PdMn3 (space group P-4m2)
functional: DFT-r2SCAN
maximum local moment m_max: 3.97 Bohr magnetons
magnetic polarization J: 0.00 T
absolute value of the spin polarization at E_F: 0.00 %
energy by which FM order is favored over the best competing order: -191 meV per magnetic atom

LaCo2 (space group P6/mmm)
functional: DFT-r2SCAN
maximum local moment m_max: 1.71 Bohr magnetons
magnetic polarization J: 0.00 T
absolute value of the spin polarization at E_F: 0.00 %
energy by which FM order is favored over the best competing order: -58 meV per magnetic atom

CaCo2Ga3 (space group Cmcm)
functional: DFT-r2SCAN
maximum local moment m_max: 1.46 Bohr magnetons
magnetic polarization J: 0.00 T
absolute value of the spin polarization at E_F: 0.00 %
energy by which FM order is favored over the best competing order: -18 meV per magnetic atom

Pd15CaNa4 (space group P4/mmm)
functional: DFT-r2SCAN
remark: the magnetic order is undecided
maximum local moment m_max: 0.19 Bohr magnetons
magnetic polarization J: 0.08 T
absolute value of the spin polarization at E_F: 4 %
energy by which FM order is favored over the best competing order: 1 meV per magnetic atom

CrHfB4 (space group P6/mmm)
functional: DFT-r2SCAN
maximum local moment m_max: 2.14 Bohr magnetons
magnetic polarization J: 0.46 T
absolute value of the spin polarization at E_F: 57 %
energy by which FM order is favored over the best competing order: 33 meV per magnetic atom

CuMnVO4 (space group Cmcm)
functional: r2SCAN+U+rVV10
maximum local moment m_max: 4.19 Bohr magnetons
magnetic polarization J: 0.00 T
energy by which FM order is favored over the best competing order: -8 meV per magnetic atom

ReBa2CO3 (space group Immm)
functional: DFT-r2SCAN
maximum local moment m_max: 0.45 Bohr magnetons
magnetic polarization J: 0.00 T
absolute value of the spin polarization at E_F: 0.00 %
energy by which FM order is favored over the best competing order: -9 meV per magnetic atom

FeTcTi2 (space group Fm-3m)
functional: DFT-r2SCAN
maximum local moment m_max: 1.39 Bohr magnetons
magnetic polarization J: 0.10 T
absolute value of the spin polarization at E_F: 40 %
energy by which FM order is favored over the best competing order: 54 meV per magnetic atom

AlNiBO4 (space group Pnma)
functional: r2SCAN+U
maximum local moment m_max: 1.71 Bohr magnetons
magnetic polarization J: 0.00 T
energy by which FM order is favored over the best competing order: -4 meV per magnetic atom

Fe4CaO6 (space group Cmcm)
functional: r2SCAN+rVV10
maximum local moment m_max: 3.51 Bohr magnetons
magnetic polarization J: 0.00 T
energy by which FM order is favored over the best competing order: -120 meV per magnetic atom

Mn8Si (space group Fmm2)
functional: DFT-r2SCAN
maximum local moment m_max: 3.62 Bohr magnetons
magnetic polarization J: 0.51 T
absolute value of the spin polarization at E_F: 1 %

Cu3FeSc3RhO9 (space group P3m1)
functional: r2SCAN+U
remark: the magnetic order is undecided
maximum local moment m_max: 3.81 Bohr magnetons
magnetic polarization J: 0.09 T
energy by which FM order is favored over the best competing order: -263.6 meV per magnetic atom

Mn10Co3N13 (space group C2/m)
functional: DFT-r2SCAN
maximum local moment m_max: 3.23 Bohr magnetons
magnetic polarization J: 0.00 T
absolute value of the spin polarization at E_F: 0.00 %
energy by which FM order is favored over the best competing order: -88 meV per magnetic atom

Ag7Ti (space group Fm-3m)
functional: DFT-r2SCAN
remark: the magnetic order is undecided
maximum local moment m_max: 1.59 Bohr magnetons
magnetic polarization J: 0.00 T
absolute value of the spin polarization at E_F: 0.00 %
energy by which FM order is favored over the best competing order: 0.0 meV per magnetic atom

ZnNbTi2 (space group Fm-3m)
functional: DFT-r2SCAN
remark: the magnetic order is undecided
maximum local moment m_max: 0.32 Bohr magnetons
magnetic polarization J: 0.00 T
absolute value of the spin polarization at E_F: 0.00 %
energy by which FM order is favored over the best competing order: -1 meV per magnetic atom

pyrochlore Mo2Gd2O7
functional: DFT-r2SCAN
remark: the magnetic order is undecided
maximum local moment m_max: 6.85 Bohr magnetons
magnetic polarization J: 1.51 T
energy by which FM order is favored over the best competing order: 0.0 meV per magnetic atom
observed: ordered moment = 5.7 μB (pyrochlore, for Gd, saturation value, neutron diffraction), saturation moment per atom = 1.436 μB (cubic pyrochlore, powder, 2.5 K, magnetisation)

Al8Fe7 (space group C2/m)
functional: DFT-r2SCAN
remark: the magnetic order is undecided
maximum local moment m_max: 2.41 Bohr magnetons
magnetic polarization J: 0.86 T
absolute value of the spin polarization at E_F: 7 %
energy by which FM order is favored over the best competing order: 1 meV per magnetic atom

Nb4VZnSb2 (space group I4/mcm)
functional: DFT-r2SCAN
maximum local moment m_max: 1.53 Bohr magnetons
magnetic polarization J: 0.00 T
absolute value of the spin polarization at E_F: 0.00 %
energy by which FM order is favored over the best competing order: -74 meV per magnetic atom

ZrNiN2 (space group P4/mmm)
functional: DFT-r2SCAN
maximum local moment m_max: 1.36 Bohr magnetons
magnetic polarization J: 0.00 T
absolute value of the spin polarization at E_F: 0.00 %
energy by which FM order is favored over the best competing order: -256.5 meV per magnetic atom

ScMnN2 (space group Pmc2_1)
functional: DFT-r2SCAN
maximum local moment m_max: 3.20 Bohr magnetons
magnetic polarization J: 0.00 T
absolute value of the spin polarization at E_F: 0.00 %
energy by which FM order is favored over the best competing order: -107 meV per magnetic atom

MnSn4 (space group I4/mmm)
functional: r2SCAN+rVV10
maximum local moment m_max: 3.68 Bohr magnetons
magnetic polarization J: 0.32 T
absolute value of the spin polarization at E_F: 18 %
energy by which FM order is favored over the best competing order: 29 meV per magnetic atom

ZnCoSc2 (space group Fm-3m)
functional: DFT-r2SCAN
maximum local moment m_max: 1.50 Bohr magnetons
magnetic polarization J: 0.09 T
absolute value of the spin polarization at E_F: 21 %
energy by which FM order is favored over the best competing order: 28 meV per magnetic atom

Li2CuO2 (lithium cuprate) (space group C2/m)
functional: DFT-HSE06
remark: the magnetic order is undecided
maximum local moment m_max: 0.71 Bohr magnetons
magnetic polarization J: 0.00 T
observed: Li2CuO2 (Immm): saturation moment per atom = 0.198 μB (single crystal, in a saturating field, 1.45 K, pulsed-field magnetization to 60 T); Li2CuO2 (orthorhombic Immm): ordered moment = 0.963 μB (single crystal, for Cu, 2 K, single-crystal neutron diffraction)

V3Se4 (space group C2/m)
functional: r2SCAN+rVV10
maximum local moment m_max: 1.97 Bohr magnetons
magnetic polarization J: 0.00 T
absolute value of the spin polarization at E_F: 0.00 %
energy by which FM order is favored over the best competing order: -60 meV per magnetic atom